formula & space group & case & functional & remark & calculated energy gap [eV] & experiment \\
\hline
Nb8Ag & I4/mmm & -1% biaxial strain in the (001) plane & HSE06 & - & 0.00 & - \\
monoclinic Sc3Ga5O12 & Cm, #8 & - & G0W0 with spin-orbit coupling & - & 5.53 & - \\
tetragonal Ba8Sb4H2O & I4/mmm, #139 & - & G0W0 with spin-orbit coupling & - & 1.31 & - \\
trigonal Sn2ZrS4Te2 & P3m1, #156 & - & rVV10 & - & 0.00 & - \\
BaPt2Zn2 & I4/mmm & - & HSE12 & - & 0.00 & - \\
defect chalcopyrite CdGa2S4 & I-4 & - & HSE06 & - & 3.30 & band gap 3.4 eV (indirect, optical absorption) \\
UPt4Cu & F-43m & - & HSE06 & - & 0.00 & - \\
orthorhombic Pd4AlGe & Pmc21, #26 & - & r2SCAN & - & 0.00 & - \\
trigonal CsV2SbO8 & P-3, #147 & - & HSE06 & - & 4.46 & - \\
Ba2CaCl6 & P-62m & - & PBEsol & - & 3.96 & - \\
tetragonal AgLaTiO4 & P4/nmm, #129 & - & CAM-B3LYP & - & 5.60 & - \\
moncheite (PtTe2) & - & -1% isotropic strain within the (0001) plane & HSE12s & - & 0.00 & PtTe2 (layered 1T, P-3m1): band gap 0.5 eV (monolayer, scanning tunneling spectroscopy) \\
monoclinic RbSnBr2F & P21/m, #11 & - & HSE06 & - & 3.61 & - \\
tetragonal LuTaO4 & I41/a, #88 & - & HSE06 & - & 6.04 & - \\
tetragonal UGeO4 & I41/amd, #141 & - & HSE06 & doubtful & 2.39 & - \\
CdGeN2 & I-42d & - & HSE06 & - & 2.05 & - \\
Y2FeIrO7 & Imma & - & HSE06 & - & 0.66 & - \\
orthorhombic MgZn2Se2Te (100) & Imm2, #44 & film thickness 6.2 Å & HSE06 & - & 3.04 & - \\
triclinic C8H12O4 & P-1, #2 & at 2 GPa & DD-r²SCANH & - & 7.11 & - \\
tetragonal OsBeSi & I4mm, #107 & - & HSE06 & - & 1.17 & - \\
monoclinic Y5Fe2 (001) & C2/c, #15 & film thickness 10.3 Å & PBEsol & - & 0.00 & - \\
monoclinic C10H8Cl2I2N2Pt & C2/c, #15 & - & HSE06 & - & 3.64 & - \\
orthorhombic Sr2Ag2AsPO8 & Amm2, #38 & - & r2SCAN & - & 2.15 & - \\
cubic Cu3TiTe4 & P-43m, #215 & - & r2SCAN & - & 0.00 & - \\
orthorhombic CsTcO4 & Pbcn, #60 & - & HSE06 & - & 5.02 & - \\
orthorhombic NaPH2 & Imm2, #44 & - & evGW0@r²SCAN & - & 4.07 & - \\
orthorhombic Hg7Cu & Fmmm, #69 & - & WC & doubtful: it relaxed to a cell whose proportions differ from the given one's by over 8% & 0.00 & - \\
cubic NaPuCl6 & Fm-3m, #225 & - & r²SCAN+U & - & 1.23 & - \\
ScGe2 & Cmcm & -2.4% biaxial strain in the (001) plane, other dimensions held & HISS & - & 0.00 & unstrained ScGe2 (Cmcm): band gap 0 eV (a metal, no gap) \\
cubic NpSn3 & Pm-3m, #221 & +4.5% isotropic strain within the (001) plane & HSE06 & - & 0.00 & unstrained NpSn3 (Pm-3m): band gap 0 eV (a metal, no gap) \\
triclinic PoS & P1, #1 & - & r²SCAN+rVV10 & - & 0.78 & - \\
AgZn2AlS4 & I-4 & - & HSE06 & - & 2.96 & - \\